{"compound": "Au1 V1", "space_group": "P21/m, #11", "method": "DFT-r2SCAN", "bulk modulus [GPa]": 170}
{"compound": "Pd5 S1 Zn1", "space_group": "P4/mmm, #123", "method": "DFT-r2SCAN", "bulk modulus [GPa]": 163}
{"compound": "manganese(II) aluminate spinel", "space_group": "Fd-3m, #227", "observed": "bulk modulus 200 GPa (single crystal, Brillouin scattering)", "method": "r²SCAN+U+rVV10", "bulk modulus [GPa]": 202}
{"compound": "P3 Sb1 Te4 Y8", "space_group": "R-3m, #166", "method": "r²SCAN+rVV10", "bulk modulus [GPa]": 74}
{"compound": "Co8 Ga3 Mn4 Si1", "space_group": "R-3m, #166", "method": "DFT-r2SCAN", "bulk modulus [GPa]": 205}
{"compound": "Bi2 Li1 Mg2", "space_group": "C2/m, #12", "method": "r²SCAN+rVV10", "bulk modulus [GPa]": 29}
{"compound": "Ca2ZrSnPN3", "space_group": "Pm", "method": "MACE-MPA-0 (machine-learned potential)", "bulk modulus [GPa]": 92}
{"compound": "Pt1 Sc6 Te2", "space_group": "P-62m, #189", "method": "PET-OMAD-S (machine-learned potential)", "bulk modulus [GPa]": 78}
{"compound": "ordered Ba0.5Sr0.5As", "space_group": "P-62m, #189", "method": "r²SCAN+rVV10", "bulk modulus [GPa]": 41}
{"compound": "CsNdZnSe3", "space_group": "Cmcm", "method": "DFT-r2SCAN", "bulk modulus [GPa]": 24}
{"compound": "Ir6 Sc1 Si4", "space_group": "P-6m2, #187", "method": "DFT-r2SCAN", "bulk modulus [GPa]": 265}
{"compound": "Rh1 Si3 Y1", "space_group": "I4mm, #107", "method": "DFT-r2SCAN", "bulk modulus [GPa]": 130}
{"compound": "Mo1 Ru1 V2", "space_group": "Fm-3m, #225", "method": "DFT-r2SCAN", "bulk modulus [GPa]": 259}
{"compound": "CaLiP", "space_group": "P63/mmc", "method": "DFT-PBEsol", "bulk modulus [GPa]": 53}
{"compound": "As1 Ga3 Se2 Te1", "space_group": "Cm, #8", "method": "r²SCAN+rVV10", "bulk modulus [GPa]": 46}
{"compound": "Cu2 Mg1 O4", "space_group": "P2/c, #13", "method": "DFT-r2SCAN", "bulk modulus [GPa]": 99}